Calculated properties

At the r²SCAN level, K2NiS2 (Immm) shows an effective mass of electrons along the crystallographic a axis of 0.51 m_0, a b-axis electron effective mass of 0.91 m_0 and a me* along c of 36 m_0.
According to vdW-DF3-opt2, Li2BaCaBi2 (P-3m1) has a stiffness matrix element C33 of 54.59 GPa, a stiffness matrix element C44 of 27.87 GPa, a VRH Poisson's ratio of 0.182, a polycrystalline longitudinal sound velocity of 3.393 km/s, a speed of sound (shear waves, polycrystal) of 2.116 km/s and an elastic-constant Debye temperature TD of 226.4 K.
At the revTPSS level, rock-salt lanthanum nitride (#225) (under an applied pressure of 3 GPa) shows a volume per atom of 18.1 Å3/atom. In experiments on LaN (Fm-3m) at ambient pressure, the volume is 18.50 Å³/atom (diffraction).
At the r2SCAN + spin-orbit coupling level, electrons in Na7Al3O8 (P-1) shows a thermoelectric power at 600 K and a carrier density of 1e+18 cm⁻³ of -478 μV K⁻¹, a thermoelectric power at 600 K and a carrier density of 1e+19 cm⁻³ of -282 μV K⁻¹ and a thermoelectric power at 600 K and a carrier density of 1e+20 cm⁻³ of -114 μV K⁻¹.
According to r²SCAN, Ti2Ir (#139) has an unscreened intraband plasma energy of 4.01 eV, a minimum unscreened ħω_p over polarizations of 3.20 eV, a solar absorptance of an opaque sample of 41 %, a daylight transmittance of a 10 nm film of 13 % and an absorptive part ε2 of the interband dielectric function averaged from 800 to 2500 nm of 36.
According to r²SCAN, PrNiIn4 (Cmcm) has an interband ε2 at 3 eV of 16 and an interband ε2 at 5 eV of 7.2.
According to r²SCAN, Nb6CoAl (#200) has a shear modulus of 76.8 GPa, a modulus of elasticity of 201 GPa, a Poisson coefficient of 0.31, a crystallographic density Dx of 7.94 g/cm³, a bulk modulus of elasticity of 177 GPa and a universal anisotropy index A^U of 0.35.
According to r²SCAN, MoMnC (#33) has a compression modulus of 191 GPa.